Calculations on LaPd4AuSi (P4/mmm) with r2SCAN, harmonic, at constant volume yield a r2SCAN harmonic phonon heat capacity at 298 K of 167.3 J/(mol K).
Calculations on MnB4 (Pnnm) with r2SCAN, harmonic, at constant volume yield a r2SCAN harmonic phonon heat capacity at 298 K of 69.0 J/(mol K).
With r2SCAN, harmonic, at constant volume, we obtain for CaSc2Au3 (P4/mmm) a r2SCAN harmonic phonon heat capacity at 298 K of 144.6 J/(mol K).
With r2SCAN+rVV10, harmonic, at constant volume, we obtain for BaY2Se4 (Pnma) a r2SCAN harmonic phonon heat capacity at 298 K of 168.7 J/(mol K).
Calculations on MgB2O4 (C2/c) with r2SCAN, harmonic, at constant volume yield a r2SCAN harmonic phonon heat capacity at 298 K of 91.7 J/(mol K).
With r2SCAN, harmonic, at constant volume, we obtain for SrHf12S8 (P2/m) a r2SCAN harmonic phonon heat capacity at 298 K of 485 J/(mol K).
Calculations on Hg3BeSe4 (I-42m) with r2SCAN, harmonic, at constant volume yield a r2SCAN harmonic phonon heat capacity at 298 K of 187.2 J/(mol K).
Calculations on Bi4GeTe7 (P-3m1) with r2SCAN+rVV10, harmonic, at constant volume yield a r2SCAN harmonic phonon heat capacity at 298 K of 295 J/(mol K).
With r2SCAN, harmonic, at constant volume, we obtain for Tb11CdAuGe8Si3O42 (C2/m) a r2SCAN harmonic phonon heat capacity at 298 K of 1208 J/(mol K).
Calculations on TbIr3B2 (P6/mmm) with r2SCAN, harmonic, at constant volume yield a r2SCAN harmonic phonon heat capacity at 298 K of 129.6 J/(mol K).
With r2SCAN, harmonic, at constant volume, we obtain for RaSrGe (Pnma) a r2SCAN harmonic phonon heat capacity at 298 K of 73.5 J/(mol K).
With r2SCAN+rVV10, harmonic, at constant volume, we obtain for marcasite-type RuSb2 (Pnnm) (element: Sb) a r2SCAN harmonic phonon heat capacity at 298 K of 70.5 J/(mol K).
Calculations on TaReP2 (P-6m2) with r2SCAN, harmonic, at constant volume yield a r2SCAN harmonic phonon heat capacity at 298 K of 86.8 J/(mol K).
With r2SCAN, harmonic, at constant volume, we obtain for Zr2Sb (I4/mmm) a r2SCAN harmonic phonon heat capacity at 298 K of 71.4 J/(mol K).
With r2SCAN+rVV10, harmonic, at constant volume, we obtain for α-Bi2O2(SeO3) (Aem2) a r2SCAN harmonic phonon heat capacity at 298 K of 162.4 J/(mol K).
Calculations on ScNiAs (F-43m) with r2SCAN, harmonic, at constant volume yield a r2SCAN harmonic phonon heat capacity at 298 K of 69.0 J/(mol K).
Calculations on Sc2Ti2O7 (C2/m) with r2SCAN, harmonic, at constant volume yield a r2SCAN harmonic phonon heat capacity at 298 K of 204 J/(mol K).
Calculations on Cu2ZnSiSe2S2 (C2) (element: Zn) with r2SCAN, harmonic, at constant volume yield a r2SCAN harmonic phonon heat capacity at 298 K of 180.0 J/(mol K).
With r2SCAN, harmonic, at constant volume, we obtain for Zr3AgN (Cmcm) a r2SCAN harmonic phonon heat capacity at 298 K of 111.5 J/(mol K).
With r2SCAN+rVV10, harmonic, at constant volume, we obtain for Zn2SiO4 phase III a r2SCAN harmonic phonon heat capacity at 298 K of 121.8 J/(mol K). As measured, Zn2SiO4 (R-3) has a heat capacity of 123.3 J/(mol K) (298.15 K, evaluated compilation).
With r2SCAN+rVV10, harmonic, at constant volume, we obtain for Lu3SnC (Pm-3m) a r2SCAN harmonic phonon heat capacity at 298 K of 113.0 J/(mol K).
With r2SCAN, harmonic, at constant volume, we obtain for hexagonal Y2O2S (P-3m1) a r2SCAN harmonic phonon heat capacity at 298 K of 104.5 J/(mol K).
With r2SCAN, harmonic, at constant volume, we obtain for Cu3BSe4 (I-42m) a r2SCAN harmonic phonon heat capacity at 298 K of 180.0 J/(mol K).
Calculations on Cu2HgTeI2 (Cmc21) with r2SCAN+rVV10, harmonic, at constant volume yield a r2SCAN harmonic phonon heat capacity at 298 K of 146.4 J/(mol K).
Calculations on NiSbAs (Pmn21) with r2SCAN+rVV10, harmonic, at constant volume yield a r2SCAN harmonic phonon heat capacity at 298 K of 70.2 J/(mol K).
Calculations on NiAs-type MgSe (P63/mmc) with r2SCAN, harmonic, at constant volume yield a r2SCAN harmonic phonon heat capacity at 298 K of 46.8 J/(mol K). As measured, MgSe (rock salt, Fm-3m) has a heat capacity of 47.98 J/(mol K) (298 K).
With r2SCAN, harmonic, at constant volume, we obtain for UNi4P2 (P42/mnm) a r2SCAN harmonic phonon heat capacity at 298 K of 159.6 J/(mol K).
With r2SCAN, harmonic, at constant volume, we obtain for Li2AcPd3 (P6/mmm) a r2SCAN harmonic phonon heat capacity at 298 K of 135.0 J/(mol K).
With r2SCAN, harmonic, at constant volume, we obtain for SrTi5O11 (Pnma) a r2SCAN harmonic phonon heat capacity at 298 K of 318 J/(mol K).
With r2SCAN+rVV10, harmonic, at constant volume, we obtain for BaYCuTe3 (Cmcm) a r2SCAN harmonic phonon heat capacity at 298 K of 146.4 J/(mol K).
With r2SCAN, harmonic, at constant volume, we obtain for AgCu2PSe4 (I-42m) a r2SCAN harmonic phonon heat capacity at 298 K of 188.0 J/(mol K).
With r2SCAN+rVV10, harmonic, at constant volume, we obtain for LaAl4 (I4/mmm) a r2SCAN harmonic phonon heat capacity at 298 K of 113.0 J/(mol K).